{"compound": "LaTbC4", "space_group": "C2/m", "method": "PBEsol, at 300 K with vibrations", "V(300 K) from PBEsol including phonons [Å³/atom]": 15.17}
{"compound": "cubic Ga1 La6 Lu1", "space_group": "#225", "method": "PBEsol, at 300 K with vibrations", "V(300 K) from PBEsol including phonons [Å³/atom]": 30.64}
{"compound": "hexagonal Ga3 H1 Hf3 Mo2", "space_group": "#193", "method": "PBEsol, at 300 K with vibrations", "V(300 K) from PBEsol including phonons [Å³/atom]": 15.41}
{"compound": "B2 YTl", "observed": "volume = 26.39 Å³/atom (diffraction)", "method": "PBEsol, at 300 K with vibrations", "V(300 K) from PBEsol including phonons [Å³/atom]": 26.46}